When GaAlNP (space group Pm) is calculated with DFT (PBEsol), the calculated band gap is 0.00 eV. Experimentally, BaCu2S2 (Pnma) has a band gap of 2.3 eV (α). When alpha-BaCu₂S₂ is calculated with HSE06 hybrid DFT, the calculated band gap is 2.03 eV. When MnRh2O4 (space group Fd-3m) (-2.4% biaxial strain in the (001) plane) is calculated with DFT (PBEsol), the calculated band gap is 0.42 eV. When triclinic NbS₂I₂ (space group #2) is calculated with HSE06 hybrid DFT, the calculated band gap is 2.19 eV. In the lab, CsTaN2 (Fd-3m) shows a band gap of 2.2 eV (powder, diffuse reflectance). We ran r2SCAN meta-GGA on filled β-cristobalite-type CsTaN₂ and found that its calculated band gap is 2.52 eV. When monoclinic PbGe₃S₄ (space group #6) (fixed PbGe₃Se₄ cell) is calculated with rev-vdW-DF2, the calculated band gap is 1.17 eV. We ran HSE06 hybrid DFT on cubic K₃AuSO₄ (space group #215) and found that its calculated band gap is 4.22 eV. When BN (cubic, F-43m) at ambient pressure is measured, the band gap is 6.5 eV (300 K). We ran HSE06 hybrid DFT on cubic boron nitride (under 2 GPa) and found that its calculated band gap is 5.96 eV. In experiments on unstrained SrTe (Fm-3m), the smallest direct gap is 3.6 eV (optical spectroscopy). We ran GW (G0W0 from PBE) on rock-salt strontium telluride (space group #225) (ε_[001] = -2%, uniaxial) and found that its calculated band gap is 2.62 eV. We ran PBE+D3(BJ) on tetragonal InAl₃P₂As₂ (space group #115) and found that its calculated band gap is 1.30 eV. When orthorhombic Ba₃CeTe₇ (space group #44) is calculated with r2SCAN+rVV10, the calculated band gap is 0.48 eV. When rhombohedral LiScTe₂ (space group #166) is calculated with HSE06 hybrid DFT, the calculated band gap is 1.20 eV. As measured, Cu2S (P21/c) has a band gap of 1.2 eV (p-type). We ran HSE06 hybrid DFT on trigonal Cu₂S (copper(I) sulfide) (space group #164) and found that its calculated band gap is 0.00 eV. When CuInP2Se6 (space group R3) is calculated with HSE06+D3, the calculated band gap is 1.96 eV. Experimentally, MgSe (zincblende, F-43m) at ambient pressure has a band gap of 4.0 eV. We ran GW (G0W0 from LDA) on rock-salt MgSe (space group Fm-3m) (at 4.5 GPa) and found that its calculated band gap is 2.86 eV. We ran DD-r2SCANH with spin-orbit coupling on CaSbO2I (space group Cmcm) and found that its calculated band gap is 4.24 eV.